First-principles data

r²SCAN+rVV10 predicts that amorphous Si0.72Ca0.17Y0.11OxNy (N/(N+O) = 0.2) (remark: a learned potential made the glass) has a harmonic heat capacity at 100 K of 0.239 J/(g K), a harmonic heat capacity at 150 K of 0.377 J/(g K), a harmonic heat capacity at 200 K of 0.491 J/(g K), a harmonic heat capacity at 250 K of 0.585 J/(g K), a harmonic heat capacity at 300 K of 0.662 J/(g K) and a harmonic heat capacity at 400 K of 0.776 J/(g K).
r²SCAN predicts that La2CoNiSi4 (Amm2, No. 38) has a Ni quadrupolar coupling constant C_Q (absolute value) of 6.23 MHz and a position of the highest-frequency peak in the nickel NQR spectrum of 3.40 MHz.
r²SCAN gives CsMnIO6 (P312, No. 149) an average electron effective mass of 2.70 mₑ.
r²SCAN+rVV10 predicts that P21/m HfTe3(001) on Imma Zn2SnO4(001) [spinel (100)] has a shortest distance across the interface of 2.80 Å and an interface dipole potential step ΔV of -0.566 eV.
r²SCAN+rVV10 predicts that NaEu4S5 (I4/m) has a product of resistivity and electron mean free path along the least favourable axis of 80.0 ×10⁻¹⁶ Ω m² and a transport spin polarization P_t of 100 %.
r²SCAN+rVV10 gives AuAlTe2 (I-42m, No. 121) an average electron effective mass of 0.33 mₑ.
r²SCAN predicts that Ti6VBi2 (P-62m, No. 189) has a first-neighbor distance r(Ti–V) of 2.51 Å and a first-neighbor distance r(Ti–Bi) of 2.90 Å.
GGA-PBEsol gives the AgCuO2 (010) surface (P21/c, No. 14) (thickness t = 6.5 Å) a surface electron affinity χ of 5.2 eV.
r²SCAN predicts that Ba2PdAu (P21/m, No. 11) has a CIE L* of 71, an a* coordinate in CIELAB color space of 1, a colour coordinate b* of 1 and a chroma (C*_ab) of 1.
HSE predicts that Al_Si substitutional impurity at the MoSi2(001)∥Si(110) interface (incorporated dose: 1.59x10^14 at/cm2) (remark: the contact is strongly strained; the reference site may not be converged; an idealized interface; the same calculation in r2SCAN failed its lab check) has an energy change on moving the impurity from bulk silicon to the interface of -1.67 eV, an interfacial segregation energy relative to bulk MoSi2 of -0.63 eV and a partition energy ΔE_part (MoSi2 − Si) of -1.04 eV.
SevenNet-0 (machine-learned potential) gives Ca2HgO3 (R-3m, No. 166) a polycrystalline shear modulus in the Voigt-Reuss-Hill approximation of 14.17 GPa, a Young's modulus (Voigt–Reuss–Hill average) of 40.08 GPa, an elastic stiffness c11 of 108.6 GPa, an elastic stiffness c12 of 48.61 GPa, an elastic stiffness c13 of 54.39 GPa and an elastic stiffness c33 of 197.7 GPa.
LDA predicts that B2 CoGa (Pm-3m, No. 221) ([001] axis strained uniaxially by +3.6%) has a near-Fermi-level density of states (DOS, window half-width ≈ 0.2 eV) of 0.538 states/eV per atom, an average Fermi velocity of 3.231 10⁵ m/s, a strain energy of 1.347 meV atom⁻¹ and a uniaxial stress (+ tensile, − compressive) of 1.657 GPa.
GGA-PBEsol gives ThCr2Ge2 (I4/mmm, No. 139) (7.5 GPa) a unit-cell parameter a of 4.012 Å, a cell parameter along the c axis of 10.45 Å, a calculated density of 9.498 g/cm³, a nearest-neighbor distance averaged over all atoms of 2.562 Å, a shortest bond length from Cr to its first coordination sphere of 2.427 Å and a maximum distance from Cr to its first-shell neighbors of 2.427 Å. Experiment gives ThCr2Ge2 (I4/mmm) at ambient pressure a = 4.11, c = 10.83 Å (powder X-ray diffraction).
MACE-MPA-0 (machine-learned potential) predicts that Ge6STe5 (P-3m1, No. 164) has a lowest zone-center optical phonon frequency (negative if imaginary) of -92.71 cm-1.
r²SCAN+rVV10 with HSE06 band edges predicts that Pa-3 PtP2(100) on Pmc21 InGaN2(100) [wurtzite (11-20)] has a VBO (PtP2 relative to InGaN2) of 1.67 eV and a CBO (PtP2 relative to InGaN2) of 1.84 eV.
HSE gives Ba2AuCuAs2 (P-6m2) a near-Fermi-level density of states (DOS, window half-width ≈ 0.2 eV) of 0.021 states/eV per atom.